DD-RSH-CAM predicts that Rb2LiVO4 (Cmc21) has a calculated maximum bandgap in the neighbourhood of the Fermi energy of 8.312 eV and a calculated E_LUMO − E_HOMO of 8.312 eV. In experiments on it, the band gap is 3.8 eV (orthorhombic Cmc21, powder, UV-vis-NIR diffuse reflectance). DD-RSH-CAM predicts that LiSrCrF6 (P312) has a calculated maximum bandgap in the neighbourhood of the Fermi energy of 12.37 eV, a calculated E_LUMO − E_HOMO of 12.37 eV and a maximum site-projected spin moment of 2.922 μ_B. HISS gives F(O) (site 2 of 7) in BaCdP2O7 (P-1) (1 of 28 replaced) a calculated maximum bandgap in the neighbourhood of the Fermi energy of 4.011 eV, a calculated E_LUMO − E_HOMO of 1.568 eV, a total spin magnetic moment of the cell of 1 μ_B and a maximum site-projected spin moment of 0.132 μ_B. hybrid DFT (HSE06) predicts that neutral Zr(Hf) (5-fold site) in a sheet of Hf4ZrS8Te2 (30-site supercell) has a calculated maximum bandgap in the neighbourhood of the Fermi energy of 0.699 eV and a calculated E_LUMO − E_HOMO of 0.699 eV. hybrid DFT (HSE06) gives Sc4In3N7 (Imm2) a calculated maximum bandgap in the neighbourhood of the Fermi energy of 2.221 eV and a calculated E_LUMO − E_HOMO of 2.221 eV. vdW-DF-cx gives Ru substituting for Fe in LiLa2FeO6 (R-3) (1 in 4) (remark: not the ground state; doubtful) a calculated maximum bandgap in the neighbourhood of the Fermi energy of 0.506 eV. hybrid DFT (HSE06) gives Cu substituting for Ni (site 2 of 2) in Ni3V2O8 (Cmce) (1 in 6) (remark: doubtful) a calculated maximum bandgap in the neighbourhood of the Fermi energy of 2.904 eV. As measured, undoped Ni3V2O8 (Kagome staircase, Cmce) has a band gap of 2.29 eV (single crystal, 300 K, optical absorption). HSEsol predicts that MgCr3VS8 (R3m) has a calculated maximum bandgap in the neighbourhood of the Fermi energy of 0.909 eV, a calculated E_LUMO − E_HOMO of 0.909 eV and a maximum site-projected spin moment of 3.016 μ_B. hybrid DFT (HSE06) predicts that Cl(Se) in Au3VSe4 (P-43m) (1 of 16 replaced) (remark: doubtful: the moment doesn't fit the electron count, so bands are partly filled on this k-mesh) has a calculated maximum bandgap in the neighbourhood of the Fermi energy of 1.182 eV, a calculated E_LUMO − E_HOMO of 0.000 eV, a total spin magnetic moment of the cell of 1.5 μ_B and a maximum site-projected spin moment of 1.861 μ_B. PBE0 gives SrRuTeO6 (P312) a calculated maximum bandgap in the neighbourhood of the Fermi energy of 2.696 eV, a calculated E_LUMO − E_HOMO of 2.696 eV and a maximum site-projected spin moment of 1.341 μ_B. revPBE0 gives GeBi2Te4 (R-3m) a calculated maximum bandgap in the neighbourhood of the Fermi energy of 1.558 eV and a calculated E_LUMO − E_HOMO of 1.558 eV. In the lab, GeBi2Te4 (R-3m) shows a band gap of 0.23 eV. hybrid DFT (HSE06) predicts that N(O) (6-fold site) in KNaGdTaO5 (P4/nmm) (1 of 20 replaced) has a calculated maximum bandgap in the neighbourhood of the Fermi energy of 3.607 eV, a calculated E_LUMO − E_HOMO of 1.210 eV, a total spin magnetic moment of the cell of 29 μ_B and a maximum site-projected spin moment of 6.841 μ_B. hybrid DFT (HSE06) gives Ge(V) in Ca3V2O8 (C2/m) (1 of 8 replaced) a calculated maximum bandgap in the neighbourhood of the Fermi energy of 3.123 eV, a calculated E_LUMO − E_HOMO of 2.043 eV, a total spin magnetic moment of the cell of 1 μ_B and a maximum site-projected spin moment of 0.767 μ_B. When undoped Ca3V2O8 (R3c) is measured, the optical gap is 3.5 eV (fundamental absorption boundary, optical absorption). vdW-DF-cx predicts that corundum-type In2O3 has a calculated maximum bandgap in the neighbourhood of the Fermi energy of 1.099 eV and a calculated E_LUMO − E_HOMO of 1.099 eV. Experiment gives it a band gap of 3.0 eV (corundum type, approximate). DSH gives I(Po) in K3TaSe2Po2 (Fmm2) (1 of 8 replaced) (remark: doubtful) a calculated maximum bandgap in the neighbourhood of the Fermi energy of 1.951 eV. ωB97X predicts that neutral Se(i) in ScSbSe2Te (P1) (40-site supercell) has a calculated maximum bandgap in the neighbourhood of the Fermi energy of 5.546 eV and a calculated E_LUMO − E_HOMO of 5.546 eV.